PET-OMat-S+D3(BJ) (machine-learned potential) predicts that Ga2AlBN4 (P-42m) (+1.5% biaxial strain in the (001) plane) has a strain energy of 4.679 meV atom⁻¹ and a mean biaxial stress (tension positive) of 5.090 GPa.

r²SCAN+rVV10 gives BaPtZn4 (P-6m2) a fraction of incident solar radiation absorbed by a flat surface of 29 %, a localized surface plasmon resonance quality factor −ε1/ε2 at 633 nm of 0.85, a reflectance R at λ = 633 nm of 70 %, a visible light transmission (VLT) at 10 nm film thickness of 34 %, a ΔR between polarizations at 633 nm of 13 points and a second-largest principal plasma energy ħω_p as a fraction of the largest of 0.68.

r²SCAN+rVV10 predicts that PbTiGeO6 (P312) has a total magnetic moment per atom of 0.00 Bohr magnetons per atom.

DFT (PBE) gives the (100) facet of Pa3Te (Pm-3m) a surface energy σ of 1.39 J m-2.

r²SCAN+rVV10 with independent particles and HSE06's gap, where absorption reaches 1 per μm gives Ga4SeS3 (R3m) a photon energy at α = 1 × 10⁴ cm⁻¹ of 2.51 eV.

LAK predicts that A15 Mo3Si has a calculated band-gap energy of 0.00 eV. Measurements on Mo3Si (Pm-3n) find a band gap of 0 eV (a metal, no gap).

DFT (PBEsol) predicts that wurtzite ZnS (ε_biax = -2% in the (0001) plane) has a harmonic mean of the directional hole effective masses of 0.428 mₑ, a shear modulus (VRH average) of 33.94 GPa, an E_VRH of 90.24 GPa, an elastic stiffness c11 of 136.3 GPa and an elastic stiffness c12 of 69.99 GPa. When unstrained ZnS (P63mc) is measured, the hole mass is 0.49 m_e (in the basal plane, top), the shear modulus is 33.3 GPa (single crystal), the Young's modulus is 87.3 GPa (single crystal), the C11 is 122 GPa (single crystal, ultrasonic) and the C12 is 59 GPa (single crystal, ultrasonic).

AFQMC on the volume (with the RPA's size correction and r²SCAN's curve) gives rock-salt BaTe (Fm-3m) an AFQMC equilibrium volume of 43.12 Å3/atom and a B0 (AFQMC) of 33 GPa. In the lab, BaTe (Fm-3m) shows a volume of 42.62 Å³/atom (diffraction) and a bulk modulus of 30.5 GPa (rock-salt).